{"formula": "rock-salt lead monotelluride", "xc": "DFT-PBEsol", "lattice constant a [Å]": 6.442, "density [g/cm³]": 8.317, "mean distance to the nearest neighbour [Å]": 3.221, "shortest distance from Te to its first shell of neighbours [Å]": 3.221, "longest distance from Te to its first shell of neighbours [Å]": 3.221, "measured": "a = 6.46 Å (single crystal, 300 K), density = 8.1 g/cm³"}
{"formula": "trigonal lithium gallium disulfide", "sg": "P3̄m1", "xc": "DFT-PBEsol", "lattice constant a [Å]": 3.515, "lattice constant c [Å]": 6.024}
{"formula": "rock-salt potassium fluoride", "xc": "DFT-PBEsol", "lattice constant a [Å]": 5.300, "density [g/cm³]": 2.592, "mean distance to the nearest neighbour [Å]": 2.650, "shortest distance from F to its first shell of neighbours [Å]": 2.650, "longest distance from F to its first shell of neighbours [Å]": 2.650, "measured": "a = 5.34 Å (298 K), density = 2.48 g/cm³ (cubic, 298 K)"}
{"formula": "monoclinic cesium strontium chloride", "sg": "Cm", "xc": "DFT-PBEsol", "lattice constant a [Å]": 7.941, "lattice constant b [Å]": 7.926, "lattice constant c [Å]": 5.624, "density [g/cm³]": 3.067, "mean distance to the nearest neighbour [Å]": 2.977, "β of the conventional cell [°]": 90.35}
{"formula": "trigonal Ta₃VC₂", "sg": "P3m1", "xc": "DFT (r2SCAN)", "lattice constant a [Å]": 3.067, "lattice constant c [Å]": 9.655, "density [g/cm³]": 13.04, "mean distance to the nearest neighbour [Å]": 2.142}
{"formula": "tetragonal Li₂ClF", "sg": "P4/mmm", "xc": "DFT (r2SCAN)", "lattice constant a [Å]": 3.343, "lattice constant c [Å]": 4.600, "density [g/cm³]": 2.206, "mean distance to the nearest neighbour [Å]": 2.300, "shortest distance between two atoms [Å]": 2.300}
{"formula": "face-centered cubic iridium", "case": "at 5 GPa", "xc": "DFT-PBEsol", "lattice constant a [Å]": 3.814, "density [g/cm³]": 23.01, "mean distance to the nearest neighbour [Å]": 2.697, "shortest distance from Ir to its first shell of neighbours [Å]": 2.697, "longest distance from Ir to its first shell of neighbours [Å]": 2.697, "change in volume [%]": -1.243, "measured": "Ir (Fm-3m) at ambient pressure: a = 3.84 Å, density = 22.4 g/cm³ (298 K, rounded value)"}
{"formula": "rock-salt hafnium(III) nitride", "sg": "Fm3̄m", "xc": "DFT-PBEsol", "lattice constant a [Å]": 4.490, "density [g/cm³]": 14.12, "mean distance to the nearest neighbour [Å]": 2.245, "measured": "a = 4.525 Å (rock-salt), density = 13.9 g/cm³ (cubic)"}
{"formula": "2H-zinc monoselenide", "xc": "DFT-PBEsol", "lattice constant a [Å]": 3.979, "lattice constant c [Å]": 6.540, "density [g/cm³]": 5.345, "mean distance to the nearest neighbour [Å]": 2.441, "measured": "a = 4, c = 6.54 Å (wurtzite, 300 K), density = 5.266 g/cm³ (wurtzite)"}
{"formula": "rhombohedral Ti₂CO", "sg": "R3̄m", "case": "F incorporated on the O sublattice (FO), 1 in 7", "xc": "DFT-PBEsol", "lattice constant a [Å]": 3.017, "lattice constant c [Å]": 15.10, "mean distance from the doped site to its 6 nearest neighbours [Å]": 2.304, "change in volume per atom [%]": 1.321}
{"formula": "Ba2InTaO6", "sg": "Fm-3m", "xc": "DFT (r2SCAN)", "lattice constant a [Å]": 8.314, "density [g/cm³]": 7.702, "mean distance to the nearest neighbour [Å]": 2.199, "measured": "a = 8.281 Å"}
{"formula": "zinc-blende ZnTe", "xc": "DFT-PBEsol", "lattice constant a [Å]": 6.071, "density [g/cm³]": 5.727, "mean distance to the nearest neighbour [Å]": 2.629, "mean distance from Te to its 4 nearest neighbours [Å]": 2.629, "measured": "a = 6.088 Å, density = 5.51 g/cm³ (300 K)"}